Calculated properties

Bi2Se3 (space group R-3m), at 2 GPa | r2SCAN | mean density of states in a window of roughly ±0.2 eV centred on E_F 0.179 states/eV per atom
cubic YZn₄Zr (space group #216) | rSCAN | mean density of states in a window of roughly ±0.2 eV centred on E_F 1.119 states/eV per atom
Mo2Al3 (space group I4/mmm), at 3 GPa | r2SCAN | mean density of states in a window of roughly ±0.2 eV centred on E_F 0.475 states/eV per atom
rhombohedral CHfNV (space group #160) | optB88-vdW | mean density of states in a window of roughly ±0.2 eV centred on E_F 0.472 states/eV per atom | Fermi-surface average of v_F 3.837 10⁵ m/s
rhombohedral Hf₂Sn₃W (space group #166) | r²SCAN+SOC | mean density of states in a window of roughly ±0.2 eV centred on E_F 0.821 states/eV per atom
tetragonal Cu₄MoPt₅ (space group #123) | r2SCAN | mean density of states in a window of roughly ±0.2 eV centred on E_F 0.697 states/eV per atom | isotropic shear modulus μ (Hill approximation) 84.92 GPa | Hill Young's modulus E_H 226.2 GPa | C11 371.6 GPa | C12 136.1 GPa | C13 189.4 GPa
Ba2MgIn3 (space group Cm) | r2SCAN | mean density of states in a window of roughly ±0.2 eV centred on E_F 0.483 states/eV per atom
Co2PtNi (space group Pmma) | PBEsol | mean density of states in a window of roughly ±0.2 eV centred on E_F 1.095 states/eV per atom | electron spin polarization in an energy window around E_F -51.88 % | maximum site-projected spin moment 1.718 μ_B
cubic Al₂Ir (space group #225), +1% uniaxial strain along [111] | r2SCAN | mean density of states in a window of roughly ±0.2 eV centred on E_F 0.398 states/eV per atom | Fermi-surface average of v_F 8.914 10⁵ m/s | strain-induced change in total energy 0.705 meV per atom | tension-positive uniaxial stress 1.378 GPa
S₂Se₂TaTi, free-standing 2D crystal | MS2 | mean density of states in a window of roughly ±0.2 eV centred on E_F 0.484 states/eV per atom | electron spin polarization in an energy window around E_F 35.62 % | maximum site-projected spin moment 0.295 μ_B
Ta2Rh2In (space group I4/mmm) | HISS | mean density of states in a window of roughly ±0.2 eV centred on E_F 0.431 states/eV per atom
rhombohedral CsPrS₂ (space group #166), at 1 GPa | PBEsol+SOC | mean density of states in a window of roughly ±0.2 eV centred on E_F 1.831 states/eV per atom | maximum site-projected spin moment 1.853 μ_B | maximum on-site orbital magnetic moment (absolute value) 2.000 μ_B
α-Sn (space group Fd-3m), -3% uniaxial strain along [110], other dimensions held | WC | mean density of states in a window of roughly ±0.2 eV centred on E_F 0.075 states/eV per atom
orthorhombic CN₂Ru₃ (space group #38) | vdW-DF2 | mean density of states in a window of roughly ±0.2 eV centred on E_F 0.703 states/eV per atom
VMnIrNi (space group Pmmm) | r2SCAN (remark: doubtful) | mean density of states in a window of roughly ±0.2 eV centred on E_F 0.778 states/eV per atom | Fermi-surface average of v_F 3.237 10⁵ m/s | electron spin polarization in an energy window around E_F -39.97 % | maximum site-projected spin moment 3.414 μ_B
trigonal AgAu₂InPd (space group #156) | r²SCAN+rVV10 | mean density of states in a window of roughly ±0.2 eV centred on E_F 0.328 states/eV per atom
CrAu3 (space group Pm-3m) | SCAN | mean density of states in a window of roughly ±0.2 eV centred on E_F 0.358 states/eV per atom | Fermi-surface average of v_F 5.913 10⁵ m/s | electron spin polarization in an energy window around E_F -5.90 % | maximum site-projected spin moment 3.989 μ_B
NbMoS3Se (space group P3m1), +0.75% uniaxial strain along [11-20] | rVV10 | mean density of states in a window of roughly ±0.2 eV centred on E_F 0.528 states/eV per atom | strain-induced change in total energy 0.532 meV per atom | tension-positive uniaxial stress 1.102 GPa
orthorhombic Ag₃Ni (space group #47) | r²SCAN+rVV10 | mean density of states in a window of roughly ±0.2 eV centred on E_F 0.467 states/eV per atom | Fermi-surface average of v_F 5.272 10⁵ m/s
cubic Co (space group #229) | r²SCAN-L | mean density of states in a window of roughly ±0.2 eV centred on E_F 1.241 states/eV per atom | Fermi-surface average of v_F 3.855 10⁵ m/s | electron spin polarization in an energy window around E_F -77.79 % | maximum site-projected spin moment 1.826 μ_B | E − E(Pm-3n) -44.39 meV per atom [measured: Co (Im-3m): ordered moment = 1.7 μB (film, for Co)]
V3W3Cr2 (space group Immm) | PBEsol | mean density of states in a window of roughly ±0.2 eV centred on E_F 0.574 states/eV per atom | isotropic shear modulus μ (Hill approximation) 102.3 GPa | Hill Young's modulus E_H 272.0 GPa | Poisson's ratio (Voigt–Reuss–Hill average) 0.329 | polycrystalline longitudinal sound velocity 5.696 km s⁻¹ | isotropic aggregate V_S 2.874 km s⁻¹
hexagonal Ge₂TiW (space group #187) | r2SCAN | mean density of states in a window of roughly ±0.2 eV centred on E_F 0.506 states/eV per atom | Fermi-surface average of v_F 4.382 10⁵ m/s | direction-averaged ω_p 4.782 eV | intraband plasma frequency ω_p (E ∥ ab) 5.237 eV | unscreened plasma frequency along c 3.710 eV | ρ × λ (directional average) 12.46 10⁻¹⁶ Ω m²
trigonal AlAs₂Ga₂N (space group #164) | r²SCAN+D3(BJ) | mean density of states in a window of roughly ±0.2 eV centred on E_F 0.305 states/eV per atom
Zr4Al (space group I4/mmm) | revTPSS | mean density of states in a window of roughly ±0.2 eV centred on E_F 1.149 states/eV per atom
tetragonal IrTi₂ (space group #139) | rev-vdW-DF2 | mean density of states in a window of roughly ±0.2 eV centred on E_F 0.430 states/eV per atom | Fermi-surface average of v_F 4.478 10⁵ m/s | isotropic shear modulus μ (Hill approximation) 100.3 GPa | Hill Young's modulus E_H 255.8 GPa | C11 312.6 GPa | C12 130.4 GPa
orthorhombic AgSb (space group #38) | r²SCAN+SOC | mean density of states in a window of roughly ±0.2 eV centred on E_F 0.461 states/eV per atom
trigonal SSeTe₂Ti₂ (space group #156) | HSE06 | mean density of states in a window of roughly ±0.2 eV centred on E_F 0.320 states/eV per atom
MoP, thin film exposing the (110) face, about 8 Å thick | r2SCAN | mean density of states in a window of roughly ±0.2 eV centred on E_F 0.743 states/eV per atom
rhombohedral Al₂Au₂Mg₂Sr (space group #166) | optB88-vdW | mean density of states in a window of roughly ±0.2 eV centred on E_F 0.521 states/eV per atom
tetragonal AuNbTi₂ (space group #123) | TM | mean density of states in a window of roughly ±0.2 eV centred on E_F 1.090 states/eV per atom | Fermi-surface average of v_F 3.284 10⁵ m/s
TiMnCoSn (space group F-43m), +3% biaxial strain in the (001) plane, other dimensions held | r²SCAN-L | mean density of states in a window of roughly ±0.2 eV centred on E_F 0.196 states/eV per atom | Fermi-surface average of v_F 1.389 10⁵ m/s | strain-induced change in total energy 30.72 meV per atom | average in-plane normal stress (+ tensile, − compressive) 11.18 GPa
trigonal Mg₂N₂Zr (space group #164), -3% uniaxial strain along [0001], other dimensions held | LDA (VWN) | mean density of states in a window of roughly ±0.2 eV centred on E_F 0.244 states/eV per atom